Computed values

formula, symmetry, case, measured, functional, remark, result
FeAuF5, "C2/c, #15", -, -, HSE06, -, calculated least direct gap 2.83 eV
BiAlCrO6, P42nm, -, -, r2SCAN, -, mean phonon frequency (Bi) 152 cm-1; mean phonon frequency (Al) 373 cm-1; mean phonon frequency (Cr) 324 cm-1; mean phonon frequency (O) 454 cm-1
KAuO2(100) surface, "Cmcm, #63", 6.5 Å film, -, r2SCAN, -, surface electron affinity 2.98 eV
ZnBe2Se3, "Cc, #9", "Zn-on-Be antisite, site 4a at 0.0 0.25 0.5, in the growth that favours it most", -, r2SCAN with HSE06 band edges, -, formation energy with Fermi level at valence band top (charge 0) 0.11 eV; formation energy with Fermi level at valence band top (charge -2) 7.91 eV
Ba3In2, "C2/c, #15", -, -, r2SCAN, -, interband ε2 (3 eV) 6.9; interband ε2 (5 eV) 3.8
Si2Sb2TeSe5, P1, -, -, r2SCAN+D3(BJ), -, formation energy -0.33 eV per atom
TaTcS4, "Pm, #6", -, -, r2SCAN+rVV10, -, nearest neighbours (Tc–S) 2.39 Å; nearest neighbours (Ta–S) 2.42 Å
RbFe2Cl8, "C2/m, #12", -, -, r2SCAN, -, mean spins with what they induce (Fe) 4.48 μB
W10S19, Pmc21, -, -, HSE06, -, calculated band gap 0.46 eV
CdSO4·H2O, "P21/c, #14", "H interstitial, in the growth that favours it most", -, r2SCAN with HSE06 band edges, -, formation energy with Fermi level at valence band top (charge +1) -1.94 eV; formation energy with Fermi level at valence band top (charge -1) 6.61 eV
La4ZnAg5, Amm2, -, -, HSE06, -, formation energy -0.29 eV per atom
cubic BaNbO3, -, at 12 GPa, BaNbO3 (Pm-3m) at ambient pressure: volume 13.18 Å³/atom (diffraction), SCAN, -, volume 13.2 Å³ per atom
BaY2CuO5, Pnma, at 300 K, -, r2SCAN, -, cubic forces at classical thermal displacements percent of harmonic 14; four phonon percent of heat carrying phonons scattering 7; tunnelling percent of conductivity 14
BiHgN, "P-1, #2", -, -, r2SCAN+rVV10, -, states at the Fermi level 0.17 per eV per atom
Hf6FeZn2, P-62m, -, -, r2SCAN, -, states at the Fermi level per eV per atom of its element (Hf 5d) 1.18; states at the Fermi level per eV per atom of its element (Fe 3d) 0.71; states at the Fermi level per eV per atom of its element (Zn 3d) 0.031
V6SnAs, Pm-3, -, -, r2SCAN, -, states at the Fermi level 0.79 per eV per atom
zircon-type YVO4, -, -, -, r2SCAN, -, vibrational free energy (50 K) 72 meV/atom; vibrational free energy (100 K) 71 meV/atom; vibrational free energy (200 K) 62 meV/atom; vibrational free energy (298 K) 46 meV/atom; vibrational free energy (600 K) -38 meV/atom; vibrational free energy (1000 K) -205 meV/atom
CaBiIn2O6, "R3, #146", -, -, r2SCAN, -, magnetic moment 0.00 μB per atom
PbZrBr6, C2/m, -, -, r2SCAN+rVV10, -, hole mass (along [101]) 0.32 m_e; hole mass (at 2° from [10−1]) 0.99 m_e; hole mass (along b) 6.0 m_e
La6SbTe5, C2/m, -, -, r2SCAN+rVV10, -, volume 33.9 Å³ per atom
Ruddlesden–Popper Ba3Zr2O7, -, substitutional Al on the Zr site, -, r2SCAN with HSE06 band edges, further charges may be stable, transition level above valence band (0/-1) 1.16 eV; transition level below conduction band (0/-1) 3.52 eV
Cd6HfO8, "Fm-3m, #225", -, -, r2SCAN+D3(BJ), doubtful: it includes the strain energy of another functional's geometry, formation energy -1.72 eV per atom
Nb2Co3Ir3, "Pmmm, #47", -, -, r2SCAN, -, magnetic moment 0.00 μB per atom
Ba3SiO, "Imma, #74", "neutral vacancy on the Ba sublattice (site 1 of 2), 30-atom cell", -, MS-PBEl, "doubtful: the moment doesn't fit the electron count, so bands are partly filled on this k-mesh", net spin moment of the cell 0.933 μB; largest spin moment on one atom 0.121 μB